Computed values

## Mg2Cu3Ge (P63/mmc)
DFT (r2SCAN) results
G: 63.3 GPa
Young's modulus of elasticity: 158 GPa
Poisson's ratio: 0.25
crystal density: 5.96 g/cm3
bulk modulus: 104 GPa
A<sub>U</sub>: 0.06

## hexagonal Ta<sub>6</sub>CoGa<sub>2</sub> (P-62m, hexagonal)
DFT (r2SCAN) results
G: 101 GPa
Young's modulus of elasticity: 262 GPa
Poisson's ratio: 0.29
crystal density: 14.4 g/cm3
bulk modulus: 210 GPa
A<sub>U</sub>: 0.22

## tetragonal Cr<sub>5</sub>Ta<sub>3</sub>N<sub>4</sub> (P4mm, tetragonal)
DFT (r2SCAN) results
total m<sub>s</sub> (with SOC): 1.53 μB per formula unit

## orthorhombic Sc<sub>5</sub>Zr<sub>5</sub>Sn<sub>6</sub> (Amm2, orthorhombic)
DFT (r2SCAN) results
plasma frequency: 1.64 eV
RMS Fermi velocity: 2.37 ×10⁵ m/s
bulk resistivity × electron mean free path: 45.0 ×10⁻¹⁶ Ω m²
ω<sub>p</sub>,min: 1.59 eV
max. plasma freq.: 1.68 eV
figure of merit ρλ along the optimal transport axis: 39.5 ×10⁻¹⁶ Ω m²

## tetragonal SrLaInO<sub>4</sub> (I4mm, tetragonal)
DFT (r2SCAN) results
min. optical phonon freq. at Γ (imag. as negative): -84.22 cm-1
orientationally averaged electronic relative permittivity ε<sub>r</sub>,∞: 4.147
directionally averaged long-wavelength refractive index: 2.036
birefringence Δn (n<sub>e</sub> − n<sub>o</sub>): 0.069

## orthorhombic La<sub>2</sub>PtCu<sub>3</sub> (Pmm2, orthorhombic)
hybrid DFT (HSE06) results
calculated electronic band gap: 0.00 eV

## monoclinic Ag<sub>7</sub>S<sub>2</sub>F<sub>2</sub> (C2/m, monoclinic)
DFT (r2SCAN) results
calculated electronic band gap: 0.00 eV

## monoclinic Ca<sub>2</sub>NiN<sub>2</sub> (C2/m, monoclinic), +1% uniaxial strain parallel to [010]
DFT-PBEsol results
V/N: 14.7 Å^3/atom
experimental value: unstrained Ca2NiN2 (I4/mmm): volume = 15.56 Å³/atom (297 K, diffraction)

## trigonal CoSb<sub>2</sub>O<sub>6</sub> (P-31m, trigonal)
r2SCAN+U and HSE06 results
ν of the strongest IR band: 532 cm-1
integrated intensity of the strongest infrared absorption band: 2581 km/mol
total integrated IR intensity: 5700 km/mol
highest polar LO phonon frequency: 714 cm-1

## trigonal InAl<sub>2</sub>NP<sub>2</sub> (P3m1, trigonal), at a pressure of 8 GPa
PET-OMat-S (machine-learned potential) results
V/N: 17.7 Å^3/atom

## tetragonal Al<sub>2</sub>VO<sub>4</sub> (P4<sub>1</sub>22, tetragonal)
r2SCAN+U results
crystal density: 4.19 g/cm3

## monoclinic Cd<sub>2</sub>Ge<sub>2</sub>As<sub>3</sub>P(2 0 -1) slab (C2, monoclinic)
DFT (r2SCAN) results
surface energy per unit area: 0.69 J m-2